Calculated properties

We ran HSE06 on Heusler Ru2MnGa (space group Fm-3m) and found that its volume is 13.4 Å³/atom.

We ran r2SCAN+rVV10 shifted to the HSE06 gap on Hg2SbF5 (space group P1) and found that its calculated onset above band gap is 0.04 eV, its onset of direct absorption at 10 per μm is 3.33 eV, its direct absorption at 589 nm is 0.00 per μm and its efficiency of an ideal solar cell 0.5 μm thick by direct absorption is 3.0 %.

When Mg4Pt3Zn (space group I4/mmm) is calculated with r2SCAN, the interband ε2 (3 eV) is 7.7 and the interband ε2 (5 eV) is 4.4.

When SrCO3 (space group R32) is calculated with DD-PBE0, the calculated smallest direct gap is 8.634 eV.

We ran CCSD(T) embedded in RPA+ on diffusion of interstitial Mo in zinc blende BN (q=+2) (remark: this method missed its lab check) and found that its migration barrier (in all three dimensions) is 1.68 eV.

When Ruddlesden–Popper Sr3V2O7 (space group I4/mmm) is calculated with r2SCAN, the density is 5.33 g/cm³, the energy above competing phases is -1 meV/atom, the cohesive energy is 5.93 eV/atom and the states at Fermi level is 0.22 per eV per atom.

We ran r2SCAN+rVV10 on MgGa2Te2Se2 (space group P1) and found that its energy above hull is 37 meV/atom, its cohesive energy is 3.35 eV/atom, its density is 4.80 g/cm³ and its formation energy with spin-orbit coupling is -0.730 eV/atom.

We ran r2SCAN on Sc2Pd3Zn (space group P-3m1) and found that its shear modulus is 26.5 GPa, its Young's modulus is 74.3 GPa, its Poisson ratio is 0.40, its density is 7.97 g/cm³, its hydrostatic bulk modulus is 128 GPa and its universal anisotropy index is 2.2.

When Sr3NbFe2S9 (space group P-3m1) is calculated with PBEsol, the net magnetic moment is 0.43 μB/atom.

We ran LDA on the (001) surface of wolframite-type GaTaO4 (space group P2/c) (12.4 Å film) and found that its calculated smallest direct gap is 2.839 eV.

When murdochite-type Ni6MnO8 (calculated at 600 K) is calculated with r2SCAN+U, the frequency below which heat is carried in 100 nm grains (50%) is 102 cm-1 and the frequency below which heat is carried in 100 nm grains (90%) is 268 cm-1.

When MgCN2 (space group P6_3/mmc) is calculated with r2SCAN, the mean on site force constant (Mg) is 134 N/m, the mean on site force constant (C) is 916 N/m and the mean on site force constant (N) is 526 N/m.

We ran r2SCAN on an Ag-for-Mo substitution (Ag(Mo)) in γ-MoC (space group P-6m2) (1 in every 18 substituted) and found that its lattice constant a is 2.927 Å, its lattice constant c is 2.821 Å, its mean distance from the doped site to its 6 nearest neighbours is 2.345 Å and its change in volume per atom is 0.852 %.

When a Fe-for-Al substitution (Fe(Al)) in Sr6Al7O16F (space group I-42d) (16e (0.02, 0.73, 0.39)) is calculated with r2SCAN with HSE06 band edges, the unpaired electrons (charge +2) is 3, the unpaired electrons (charge +1) is 4, the unpaired electrons (charge 0) is 5 and the unpaired electrons (charge -1) is 4.

Experiment gives MnTe2 (Pa-3) a volume of 27.89 Å³/atom (diffraction). We ran PBEsol on pyrite-type MnTe2 (space group Pa-3) and found that its volume is 21.5 Å³/atom.

We ran r2SCAN on La4Ni2InGe4 (space group C2/m) and found that its electrons per atom (filled shells, La 5d) is 2.2, its band centre from the Fermi level (filled shells, La 5d) is -2.20 eV, its electrons per atom (filled shells, La 4f) is 0.2, its band centre from the Fermi level (filled shells, La 4f) is -1.45 eV, its electrons per atom (filled shells, Ni 3d) is 8.8 and its band centre from the Fermi level (filled shells, Ni 3d) is -1.70 eV.

When FeSnF6 (R-3) is measured, the volume is 14.09 Å³/atom (diffraction). When FeSnF6 (space group R-3) is calculated with r2SCAN, the volume is 13.7 Å³/atom.

We ran r2SCAN on Ba4SbTe2Cl (space group I4/mmm) (remark: doubtful) and found that its mean electron effective mass is 0.39 m_e.

When Mn2Fe4Ge2C (space group Fmmm) is calculated with r2SCAN, the elastic constant (C11) is 197 GPa, the elastic constant (C12) is 155 GPa, the elastic constant (C13) is 98.2 GPa, the elastic constant (C22) is 246 GPa and the elastic constant (C33) is 253 GPa.

We ran r2SCAN+U on tavorite LiMn(PO4)F and found that its Neel temperature is 23 K, its mean field temperature is 35 K, its Curie Weiss temperature is 0.11 K, its magnon bandwidth is 7.4 meV, its fastest magnon speed is 2.0 km/s and its slowest magnon speed is 0.60 km/s.

We ran r2SCAN on V2Pt9Ag (space group P4/mmm) and found that its mean Bader basin volume (V) is 9.0 Å³, its mean Bader basin volume (Pt) is 16.5 Å³ and its mean Bader basin volume (Ag) is 13.7 Å³.

In the lab, Zn2SiO4 (R-3) shows a refractive index of 1.72. When Zn2SiO4 (space group Pbam) is calculated with PBEsol, the lowest optical phonon at the zone centre (negative if imaginary) is 76.93 cm⁻¹, the mean electronic relative permittivity is 4.262, the mean lattice thermal conductivity at 300 K is 6.363 W/(m K), the mean lattice thermal conductivity at 300 K with a single isotope of each element is 6.428 W/(m K) and the long-wavelength refractive index (mean over directions) is 2.064.

When Cs2MnF6 (space group Fm-3m) is calculated with HSE06, the electronic permittivity is 2.16, the refractive index is 1.47, the birefringence is 0.000, the reflectance below the gap is 0.036 and the electronic polarisability is 11.9 Å³ per formula unit.

We ran r2SCAN on WMo2Mn5B2 (space group P4/mbm) and found that its net magnetic moment is 0.07 μB/atom.

We ran r2SCAN+rVV10 with HSE06 band edges on Ti3Ge (101) [I-4] deposited on BaTiSi3O9 (11-20) [P-6c2] (remark: this method failed a lab check: a barrier's change between two metals on one substrate) and found that its electron barrier is 0.59 eV and its hole barrier is 4.48 eV.

When Ca3Pt2Ga3 (space group Cmcm) is calculated with r2SCAN, the volume is 21.7 Å³/atom.

When Na5CuF8 (space group Cmmm) is calculated with r2SCAN, the site moments (Cu) is 1.21 μB.

We ran r2SCAN on SrNbVO6 (space group P3) and found that its elastic constant (C11) is 208 GPa, its elastic constant (C12) is 97.4 GPa, its elastic constant (C13) is 52.6 GPa, its elastic constant (C33) is 105 GPa, its elastic constant (C44) is 40.2 GPa and its elastic constant (C14) is -7.4 GPa.

We ran r2SCAN on Y5Ge3O (space group P6_3/mcm) and found that its field gradient Vzz (Ge) is 7.52 ×10²¹ V/m², its field gradient's asymmetry (Ge) is 0.03, its quadrupole coupling size (Ge) is 35.6 MHz, its highest NQR line (Ge) is 5.94 MHz, its field gradient Vzz (O) is 0.96 ×10²¹ V/m² and its field gradient's asymmetry (O) is 0.00.

When Cd2GaNbO6 (space group P2_1/c) is calculated with r2SCANh, the calculated least direct gap is 4.04 eV, the calculated band gap with spin-orbit coupling is 4.04 eV, the density is 7.19 g/cm³ and the energy above competing phases is 21 meV/atom.

We ran r2SCAN+U on BaV10O17 (space group C2/c) and found that its density is 5.03 g/cm³ and its energy above competing phases is -3 meV/atom.

We ran r2SCAN+rVV10 on Cs2AgAsBr6 (space group Fm-3m) and found that its highest NQR line (Br) is 140 MHz.